{"compound": "titanium ditelluride", "space_group": "P63/mmc", "method": "r²SCAN+D3(BJ)", "volume [A^3/atom]": 27.8, "measured": "TiTe2 (P-3m1): volume 26.76 Å³/atom (diffraction)"}
{"compound": "Rb2Zn3GeAs4", "space_group": "C222", "method": "DFT-r2SCAN", "volume [A^3/atom]": 24.9}
{"compound": "Sn2TeS6", "space_group": "P-31m", "method": "PET-OMat-S+D3(BJ) (machine-learned potential)", "volume [A^3/atom]": 23.2}
{"compound": "RhIr2Sn4 intermetallic", "space_group": "R-3m", "method": "DFT-r2SCAN", "volume [A^3/atom]": 20.3}
{"compound": "cesium gold iodide Cs3Au2I", "space_group": "C2/m", "system": "Immm configuration", "method": "DFT-PBEsol", "volume [A^3/atom]": 49.2}
{"compound": "Cu2Ga2Te3S", "space_group": "C2", "method": "HSE06+D3", "volume [A^3/atom]": 24.0}
{"compound": "AlB2N2P", "space_group": "P3m1", "method": "DFT-PBEsol", "volume [A^3/atom]": 9.4}
{"compound": "Y2CuIn", "space_group": "P4/mmm", "method": "DFT-r2SCAN", "volume [A^3/atom]": 23.7}